At the hybrid DFT (HSE06) level, rhombohedral Na₂LiScBr₆ in R3, #146 shows a computed smallest valence-to-conduction band separation at the same k-point of 4.63 eV, a computed fundamental gap including spin–orbit effects of 4.43 eV and a computed minimum direct band gap with spin-orbit coupling of 4.49 eV. At the hybrid DFT (HSE06) level, monoclinic Ca₂NiVO₆ in P2₁/m, #11 shows a computed smallest valence-to-conduction band separation at the same k-point of 0.64 eV. At the DFT (r2SCAN) level, monoclinic CaLa₂IrO₆ in P2₁/c, #14 shows a computed smallest valence-to-conduction band separation at the same k-point of 0.31 eV. According to hybrid DFT (HSE06), trigonal LiEuGaF₆ in P3̄1c, #163 has a computed smallest valence-to-conduction band separation at the same k-point of 2.60 eV. At the hybrid DFT (HSE06) level, monoclinic Li₄PtRuO₆ in C2, #5 shows a computed smallest valence-to-conduction band separation at the same k-point of 2.01 eV. At the hybrid DFT (HSE06) level, monoclinic Bi₅CuS₈ in C2, #5 shows a computed smallest valence-to-conduction band separation at the same k-point of 0.84 eV, a computed fundamental gap including spin–orbit effects of 0.32 eV and a computed minimum direct band gap with spin-orbit coupling of 0.41 eV. At the hybrid DFT (HSE06) level, trigonal Rb₂PdC₂ in P3̄m1, #164 shows a computed smallest valence-to-conduction band separation at the same k-point of 2.42 eV and a computed fundamental gap including spin–orbit effects of 2.34 eV. In experiments on it, the smallest direct gap is 2.77 eV (powder, diffuse reflectance) and the optical gap is 2.77 eV (at the absorption edge's inflection point, at an unstated temperature, by diffuse reflectance, on a powder). At the hybrid DFT (HSE06) level, NaNO3 in P4332 shows a computed smallest valence-to-conduction band separation at the same k-point of 5.90 eV. According to hybrid DFT (HSE06), tetragonal Cu₂AuAsS₄ in I4̄2m, #121 has a computed smallest valence-to-conduction band separation at the same k-point of 0.72 eV, a computed fundamental gap including spin–orbit effects of 0.70 eV and a computed minimum direct band gap with spin-orbit coupling of 0.70 eV. At the hybrid DFT (HSE06) level, orthorhombic RbBeScSe₃ in Cmcm, #63 shows a computed smallest valence-to-conduction band separation at the same k-point of 2.58 eV and a computed fundamental gap including spin–orbit effects of 2.43 eV. At the hybrid DFT (HSE06) level, trigonal EuGaSnH in P3m1, #156 shows a computed smallest valence-to-conduction band separation at the same k-point of 1.11 eV. According to hybrid DFT (HSE06), tetragonal RbLiMnI₄ in I4̄, #82 has a computed smallest valence-to-conduction band separation at the same k-point of 4.08 eV and a computed fundamental gap including spin–orbit effects of 3.92 eV. At the hybrid DFT (HSE06) level, tetragonal GeO₂ in I4̄m2, #119 shows a computed smallest valence-to-conduction band separation at the same k-point of 5.74 eV and a computed fundamental gap including spin–orbit effects of 5.74 eV. Measurements on GeO2 (rutile, P42/mnm) find a band gap of 4.68 eV and a band gap of 4.68 eV (10 K, optical absorption). At the hybrid DFT (HSE06) level, cubic GeTe in Fm3̄m, #225 shows a computed smallest valence-to-conduction band separation at the same k-point of 0.54 eV. At the hybrid DFT (HSE06) level, orthorhombic Sr₂MgAs₂ in Ibam, #72 shows a computed smallest valence-to-conduction band separation at the same k-point of 1.90 eV and a computed fundamental gap including spin–orbit effects of 1.89 eV. At the hybrid DFT (HSE06) level, Zn₂SiO₄ phase III shows a computed smallest valence-to-conduction band separation at the same k-point of 4.71 eV. As measured, Zn2SiO4 (willemite, R-3) has a band gap of 5.4 eV.